Computed values

compound  symmetry  case  method  remark  result  measured
AcScWO6  P312  -  optB88-vdW  -  theoretical smallest direct gap 3.179 eV  -
delafossite silver indium oxide  -  +0.8% biaxial strain in the (11-20) plane  HSE06  -  theoretical smallest direct gap 2.501 eV  unstrained AgInO2 (3-layer polytype, R-3m): smallest direct gap 3.0 eV (powder, diffuse reflectance)
C8H24Al2N2  P2_1/c  -  DD-RSH-CAM  -  theoretical smallest direct gap 9.156 eV  -
RbAlPH  P6_3mc  -  r2SCAN  -  theoretical smallest direct gap 2.927 eV  -
Cs2Ga2BrCl5  P1  +1% biaxial strain in the (001) plane  HSE06  -  theoretical smallest direct gap 4.779 eV  -
Cs2TeBr4I2  I4/mmm  -  HISS  -  theoretical smallest direct gap 2.811 eV; hole mass (harmonic mean over directions) 0.970 m_e; shear modulus (Hill average) 4.91 GPa; Young's modulus (Hill average) 12.41 GPa; Poisson's ratio (Hill average) 0.262; longitudinal speed of sound in a polycrystal 1.871 km/s  -
ordered Cd0.75Zn0.25Se0.625Te0.375  P3m1  +2.25% shear strain between [0001] and [1-100]  HSE06  -  theoretical smallest direct gap 0.918 eV; energy relative to the unstrained cell 0.199 meV/atom; shear stress 0.324 GPa  -
RbNiO6I  P312  at 1.5 GPa  PBEsol  -  theoretical smallest direct gap 1.247 eV  -
ordered Na0.5Cs0.5BaCl3  R3  -  DD-RSH-CAM  -  theoretical smallest direct gap 8.737 eV  -
TeSe2  P4_12_12  -  HSE06+D3(BJ)  -  theoretical smallest direct gap 1.371 eV  -
C4H5BrN2O  P-1  -3% biaxial strain in the (001) plane  HSE06+D3  -  theoretical smallest direct gap 5.172 eV  -
MgAl2Se4  I-42m  +3% biaxial strain in the (001) plane, other dimensions held  DD-r2SCANH  -  theoretical smallest direct gap 3.628 eV  -
Mg3BN3 (magnesium boron nitride)  P6_3/m  at 3 GPa  HSE06  -  theoretical smallest direct gap 3.908 eV  -
CaAg2SiSe4  I222  (100)-oriented surface, 3.5 Å film  HSE06  -  theoretical smallest direct gap 2.843 eV  -
cubic spinel cadmium indate  -  -0.5% uniaxial strain along [001]  r2SCAN+D4  -  theoretical smallest direct gap 1.665 eV  -
ordered NaBa0.5Sr0.5BO3  Cm  -1% biaxial strain in the (100) plane  r2SCAN  -  theoretical smallest direct gap 4.446 eV  -
Ta4Ir5Bi5  I-4  -  PBEsol  doubtful: two programs disagree under PBEsol  theoretical smallest direct gap 1.157 eV  -
RbPbCl3  R-3  +1.6% biaxial strain in the (11-20) plane, other dimensions held  HSE06  -  theoretical smallest direct gap 4.786 eV; energy relative to the unstrained cell 1.230 meV/atom; mean in-plane stress, positive in tension 0.415 GPa  -
monoclinic KO3Cl  -  -  AM05  -  theoretical smallest direct gap 5.182 eV  band gap 8.0 eV (reflection and photoemission yield spectra)
CsNa2NbSe4  I-42m  -  DD-PBE0  -  theoretical smallest direct gap 3.026 eV  -
Ag2SnSe3  Cmc2_1  -  revM11  -  theoretical smallest direct gap 4.703 eV  -
Sr3SSe2  P-3m1  -  HSE06  -  theoretical smallest direct gap 3.754 eV  -
Ba4SbTe2I  I4/mmm  -  MS1  -  theoretical smallest direct gap 1.093 eV  -
KBi2NbO6  R3  -  DD-PBE0  -  theoretical smallest direct gap 4.461 eV; median energy of the optical transitions 7.254 eV  -
VNO2F6  Cmmm  at 2 GPa  HSE06+D3(BJ)  -  theoretical smallest direct gap 5.191 eV  -
SnHgS2  P-3m1  -  LDA  -  theoretical smallest direct gap 0.671 eV  -
AgRhS2  R3m  -  DD-PBE0  -  theoretical smallest direct gap 1.047 eV  -
Bi2SiO5  Cmc21  -1% uniaxial strain along [100]  HSE06  -  theoretical smallest direct gap 3.962 eV  -
YbFCl  P4/nmm  at 3 GPa  Hartree-Fock  4f levels left out  theoretical smallest direct gap 14.78 eV  -
fluorite-type strontium chloride  -  +1.2% biaxial strain in the (111) plane  HSE03  -  theoretical smallest direct gap 6.575 eV  unstrained SrCl2 (Fm-3m): band gap 7.5 eV (Cl K and L2)
Ag3AsO4 (silver arsenate)  R3c  +1% uniaxial strain along [11-20]  SCAN  -  theoretical smallest direct gap 0.405 eV  unstrained Ag3AsO4 (P-43n): band gap 1.6 eV (powder)
Pb2SnI6  C2/m  -  DD-r2SCANH  -  theoretical smallest direct gap 3.128 eV  -